Calculated properties

CuNb2O6 [P-1] was studied in HSE06, where its calculated VBM–CBM gap equals 3.77 eV. As measured, CuNb2O6 (phase not stated) has a band gap of 1.9 eV (powder, p-type, solution combustion synthesis, calcined at 600 C).
Within r2SCAN+rVV10, tetragonal InLa5S4 [#87] is found to have a hyperbolic spectral bandwidth Δ(ħω) of 0.00 eV and an average interband ε₂ between 800 and 2500 nm of 21.
Within PBEsol, rhombohedral ordered Si0.5Ge0.5 [#166] (biaxially strained by +1% in the (11-20) plane) (remark: without LO-TO splitting) is found to have an ω_max(Γ) of 476 cm-1. When Si0.5Ge0.5 (diamond-type random alloy, Fd-3m) is measured, the highest zone-centre phonon is 490 cm⁻¹ (film, 300 K, Raman scattering).
Within r2SCAN+rVV10, rhombohedral Sc2TlCsBr8 [#148] is found to have a hole effective mass m_h* in the (001) plane of 6.3 m₀ and a hole effective mass along the c axis of 31 m₀.
Within r2SCAN with HSE06 band edges, VPt3/Si (111) (remark: this method failed its lab check) is found to have a Schottky barrier height for electrons of 0.70 eV and a Schottky barrier height for holes of 0.42 eV.
Within r2SCAN, rhombohedral SnBa2GeO6 [#166] is found to have a calculated density of 6.85 g/cm³, an energy above the convex hull of competing phases of 36 meV per atom and a cohesive energy (E_coh) of 5.27 eV atom⁻¹.
Within PBEsol+D3(BJ), rhombohedral Zn4RbP3 [#166] is found to have a second-order elastic constant C33 of 108.2 GPa, a second-order elastic constant C44 of 34.21 GPa, an isotropic Poisson ratio (VRH) of 0.238, a longitudinal acoustic velocity (polycrystalline average) of 4.936 km/s, a shear sound speed (polycrystalline) of 2.893 km/s and a θ_D from elastic constants of 356.0 K.
Within r2SCAN with the gap of HSE06, with independent particles, rhombohedral Y4Ba3O9 [#155] is found to have a k_film(193 nm) of 0.39 and a n_film(193 nm) of 2.46.
orthorhombic Ni5Si3 [#65] was studied in r2SCAN, where its K_0 equals 222 GPa.
Within r2SCAN+SOC, orthorhombic NiSe5 [#65] is found to have a Ni orbital moment for magnetization along the c axis of 0.028 Bohr magnetons.
Within r2SCAN+rVV10 with HSE06 band edges, the AgLaOS (001) [P4/nmm]/InGaSb2 (001) [P-4m2] [zincblende (100)] heterojunction is found to have an E_v(AgLaOS) - E_v(InGaSb2) of -1.06 eV and an E_c(AgLaOS) - E_c(InGaSb2) of 1.22 eV.
Within PBEsol, cubic InCu2Ho [#225] is found to have a K_0 of 101 GPa.
gamma'-MoC [#194] was studied in BEEF-vdW, where its isotropic shear modulus equals 134 GPa, its tensile modulus (isotropic) equals 355 GPa, its ν_iso equals 0.319, its second-order elastic constant C11 equals 503 GPa, its second-order elastic constant C12 equals 153 GPa and its second-order elastic constant C13 equals 300 GPa. Experimentally, MoC (hexagonal) has a Poisson's ratio of 0.204.
Within r2SCAN+rVV10, a-(HfO2)0.56(TiO2)0.44 (remark: a learned potential made the glass; this method failed its lab check; its conductivities tend to be low) is found to have a k_AF (T = 300 K) of 0.888 W/(m·K) and a heat diffusivity at 300 K of 0.344 mm²/s.
NbW3 [P42/mmc] was studied in vdW-DF3-opt2, where its mean atomic volume equals 16.5 Å3/atom.
Hf2FeIr [P4/mmm] was studied in r2SCAN, where its magnetization equals 0.17 T and its electron spin polarisation at ε_F equals 60 %.
Within r2SCAN+rVV10, ZnS (110) [F-43m] deposited on CuAlSe2 (110) [I-42d] is found to have a work of separation of 1.24 J/m², a shortest interfacial contact distance of 2.25 Å and an interface dipole Δ of -0.268 eV.
Within r2SCAN+rVV10, monoclinic Tl2CO3 [#12] is found to have an ω_max of 1457 cm-1, an ω_LO,max at Γ of 1457 cm-1, an average phonon frequency of 403 cm-1, a Debye temp. (from avg. phonon frequency) of 772 K, a largest frequency gap in the phonon band structure of 440 cm-1 and an energy of zero-point lattice vibrations of 74.9 meV per atom.
Within r2SCAN, GdY7O12 [I212121] is found to have a Gd-projected mean phonon frequency of 147 cm-1, an Y-projected mean phonon frequency of 198 cm-1 and an O-projected mean phonon frequency of 399 cm-1.
hexagonal AgSrGe [#187] was studied in r2SCAN, where its maximum ρλ over the transport axes equals 27.6 ×10⁻¹⁶ Ω m².
orthorhombic In2Ca8Si [#71] was studied in r2SCAN, where its magnetization equals 0.051 T and its electron spin polarisation at ε_F equals 23 %.
Within HSE06, CaZnGe [P63mc] (at 0.5 GPa) (remark: doubtful: it relaxed to a cell whose proportions differ from the given one's by over 8%; without LO-TO splitting) is found to have an ω_max(Γ) of 236 cm-1.
Within r2SCAN, the 121Sb Mössbauer spectrum of orthorhombic Sr2RbSbO5 [#71] is found to have a δ_IS (Sb, rel. to InSb) of 7.71 mm/s, an eQV_zz(Sb) of -7.25 mm/s, an electric field gradient V_zz at Sb of 16.5 ×10²¹ V/m² and a η_Q(Sb) of 0.36.
Within r2SCAN, orthorhombic GeO2 [#40] (T/K = 600) is found to have a median group speed of heat-conducting phonon modes of 2.5 km/s.